Simulation summary

| Formula | Space group | System | Theory | Remark | Result | measured |
|---|---|---|---|---|---|---|
| monoclinic HfSSe3Zr | No. 6 | - | r²SCAN+D3(BJ) | - | lattice parameter a 6.125 Å; b-axis lattice constant 3.736 Å; lattice parameter c 6.465 Å; calculated density 6.047 g/cm3; avg. NN distance r_NN 2.603 Å; β (conventional cell) 90.23 deg | - |
| tetragonal Hg4SeTe4Zn | No. 119 | - | Stillinger-Weber (force field) | without LO-TO splitting | highest Γ-point phonon frequency 258 cm-1 | - |
| hexagonal STi | No. 187 | - | r²SCAN + spin-orbit coupling | The undoped crystal's own electrons and holes change the coefficient by 10 μV/K or more up to 10²⁰ per cm³ at 300 K, up to 10²¹ at 600 K and up to 10²¹ at 900 K, and the second set's often at heavier doping and lower temperature too. Those values hang on the overlap, and on giving electrons and holes the same relaxation time. r2SCAN can close a real gap. HSE06 gives these bands no gap | intrinsic σ/τ along the a axis at 300 K 33 ×10¹⁸ per Ω m s; intrinsic σ/τ along the a axis at 600 K 39 ×10¹⁸ per Ω m s; intrinsic σ/τ along the a axis at 900 K 47 ×10¹⁸ per Ω m s; intrinsic electrical conductivity in the c direction divided by the relaxation time at 300 K 38 ×10¹⁸ per Ω m s; intrinsic electrical conductivity in the c direction divided by the relaxation time at 600 K 39 ×10¹⁸ per Ω m s; intrinsic electrical conductivity in the c direction divided by the relaxation time at 900 K 42 ×10¹⁸ per Ω m s | - |
| trigonal Br6CsErPb | No. 149 | - | r²SCAN+rVV10 | 4f levels left out | ΔE_hull 45 meV/atom; calculated density 4.42 g/cm3; formation energy per atom including spin-orbit coupling -1.716 eV atom⁻¹ | - |
| ZnCrP2O7 | P-1 | at 300 K | r²SCAN+U | - | median velocity of phonons carrying heat along the best-conducting direction 2.6 km s⁻¹; median phonon scattering time for heat-carrying modes in the direction of best heat conduction 2.8 ps | - |
| hexagonal AuSiY | No. 194 | - | rev-vdW-DF2 | - | volume 20.5 Å³ per atom | AuSiY (P63mc): volume 20.03 Å³/atom (diffraction) |
| orthorhombic Al5Cu2Sr | No. 71 | - | r2SCAN | - | interband contribution to ε_2 at 0.5 eV 36; interband contribution to ε_2 at 0.75 eV 19; interband contribution to ε_2 at 1 eV 12; interband contribution to ε_2 at 1.25 eV 20; interband contribution to ε_2 at 1.5 eV 28; interband contribution to ε_2 at 2 eV 33 | - |
| tetragonal Co2IrRh | No. 99 | - | r2SCAN | - | unscreened plasma frequency 5.45 eV; root mean square (RMS) electron velocity on the Fermi surface 3.57 ×10⁵ m/s; figure of merit ρ_0λ 6.63 ×10⁻¹⁶ Ω m²; smallest intraband plasma frequency 3.12 eV; maximum plasma energy ħω_p 6.30 eV; ρλ along the most favorable axis 4.95 ×10⁻¹⁶ Ω m² | - |
| hexagonal CNbSiZr | No. 187 | - | PBEsol | - | softest optical mode frequency at q = 0 (negative if unstable) 99.87 cm-1; ρ_ab (phonon-limited, 300 K) 33.30 μΩ-cm; phonon-limited resistivity along the c axis at 300 K 40.86 μΩ-cm; e-ph coupling constant 0.619; electron MFP at 300 K 4.536 nm | - |
| Li(O2)4 | R-3m | - | r2SCAN | - | lightness (L*) 29; CIE 1976 a* coordinate -3; b* -18; C* value in CIELAB color space 18 | - |
| triclinic Ba2Cu2F12Fe | No. 2 | - | HSE06 | - | calculated E_g^dir 0.75 eV | - |
| hexagonal RuSiZr | No. 189 | applied [1-100]–[0001] shear of +2.4% | r2SCAN | - | D(E) averaged from about 0.2 eV below to about 0.2 eV above E_F 0.428 states/eV per atom; strain energy per atom 3.632 meV/atom; tangential stress 3.054 GPa | - |
| monoclinic BiS2 | No. 12 | As_S, crystallographic site 4i, (x, y, z) = (0.42, 0, 0.47) | HSE06 | - | E(+3/+1) - E_VBM 0.52 eV; E_CBM - E(+3/+1) 1.17 eV; E(+1/−1) - E_VBM 0.57 eV; E_CBM - E(+1/−1) 1.12 eV | - |
| cubic K4O12SrU3 | No. 229 | - | r2SCAN | - | V_zz(K) 0.96 ×10²¹ V/m²; asymmetry parameter η of the K EFG tensor 0.00; unsigned quadrupole coupling constant (QCC) of K 1.40 MHz; highest nuclear quadrupole resonance frequency of potassium 0.702 MHz; V_zz(Sr) 0.00 ×10²¹ V/m²; V_zz(U) 38.5 ×10²¹ V/m² | - |
| rhombohedral NiO3Pt | No. 148 | at T = 300 K | r²SCAN+U | - | median mean free path of heat-carrying phonons 130 nm; κ-weighted median phonon speed 2.9 km s⁻¹; median relaxation time τ of the heat carriers 38 ps | - |
| orthorhombic BaSnSr | No. 62 | - | r2SCAN | - | B_0 26 GPa | - |